Simulation summary

O4SeTe in Ima2, orthorhombic; HSE06 hybrid DFT; calculated bandgap: 4.30 eV
As4MnSr4 in P4_2/nmc, tetragonal; HSE06 hybrid DFT; calculated bandgap: 0.00 eV
Ac3O8PrRb4 in R-3m, rhombohedral; HSE06 hybrid DFT (remark: 4f levels left out); calculated bandgap: 4.33 eV
La8MgIr24Ga15 in Cmm2, no spin; r2SCAN meta-GGA; calculated bandgap: 0.00 eV
francisite-type ClCu3ErO8Se2; HSE06 hybrid DFT (remark: 4f levels left out); calculated bandgap: 3.35 eV
CdF12Fr4Ni3 in R-3m, rhombohedral; HSE06 hybrid DFT; calculated bandgap: 5.54 eV
Cl2PtTe in P2_1/m, monoclinic; HSE06 hybrid DFT; calculated bandgap: 2.11 eV
ordered Cd0.5Zn0.5Te in I-42d, tetragonal; HSE06 hybrid DFT; calculated bandgap: 1.81 eV
BrClS2Sn3 in Cm, monoclinic, with the lattice vectors of Pb3S2BrCl; DD-RSH-CAM+SOC; calculated bandgap: 1.34 eV
AsEu2I in R-3m, rhombohedral; HSE06 hybrid DFT; calculated bandgap: 0.75 eV
MnN4PZn2 in I-42m, tetragonal; r2SCAN meta-GGA; calculated bandgap: 0.18 eV
2H-SiC in P63mc, +2.4% uniaxial strain along [1-100], other dimensions held; GW (G₀W₀@HSE06); calculated bandgap: 3.53 eV; vs experiment: unstrained SiC (2H, P63mc): band gap = 3.2 eV
AsHf6Sb2, film with its surfaces parallel to the (10-10) planes, thickness t ≈ 13 Å (ordered-cell indices), Ti substitution at the outermost Hf sites; HSE06 hybrid DFT; calculated bandgap: 0.00 eV
CdMgTe6Zn4 in P3m1, trigonal; evGW@r²SCAN; calculated bandgap: 2.34 eV
wurtzite BeS, (0001)-plane biaxial strain: -1%; DD-RSH-CAM; calculated bandgap: 5.08 eV; vs experiment: unstrained BeS (F-43m): band gap = 5.5 eV
Ta5V3 in P4/mmm, tetragonal; HSE06 hybrid DFT; calculated bandgap: 0.00 eV
Cs2EuF6 in P-3m1, trigonal; HSE06 hybrid DFT; calculated bandgap: 2.03 eV
ZrTiS6 in Pm; GFN1-xTB (tight binding) (remark: doubtful: it relaxed to a cell whose proportions differ from the given one's by over 8%); calculated bandgap: 0.59 eV
BiNiO6Pa in P312, trigonal; HSE06 hybrid DFT; calculated bandgap: 2.86 eV
OsTe2 in Pa-3, cubic; PBE0; calculated bandgap: 1.22 eV
La2YbS4 in I-42d; HSE06 hybrid DFT; calculated bandgap: 1.73 eV
AcO6ScW in P312, trigonal; HSE12+SOC; calculated bandgap: 5.16 eV
ScTi5Ir6 in Immm; r2SCAN meta-GGA; calculated bandgap: 0.00 eV
LaZn2In in Pmma; r2SCAN meta-GGA; calculated bandgap: 0.00 eV
MoNb3V2 in Cmmm, orthorhombic; r2SCAN meta-GGA; calculated bandgap: 0.00 eV
ordered Mg0.25Zn0.75S in P3m1, trigonal; r2SCAN meta-GGA; calculated bandgap: 2.91 eV; vs experiment: Mg0.25Zn0.75S (alloy, P63mc): band gap = 3.95 eV (film, 300 K, optical transmission)
KBaAsS3 in P21/c; HSE06 hybrid DFT; calculated bandgap: 2.99 eV
HfSe2Te4Zr2 in Cm, monoclinic, freestanding sheet, 1 ML; DFT-LDA; calculated bandgap: 0.00 eV
F7Fr3Ni2 in I4/mmm, tetragonal; r²SCAN+U; calculated bandgap: 4.67 eV
TlTbIn2Cl6 in R3; HSE06 hybrid DFT (remark: 4f levels left out); calculated bandgap: 3.77 eV
Cl6Fr2Nb in Fm-3m, cubic; HSE06 hybrid DFT; calculated bandgap: 1.65 eV
Mn5TiO12 in C2/m; HSE06 hybrid DFT; calculated bandgap: 3.22 eV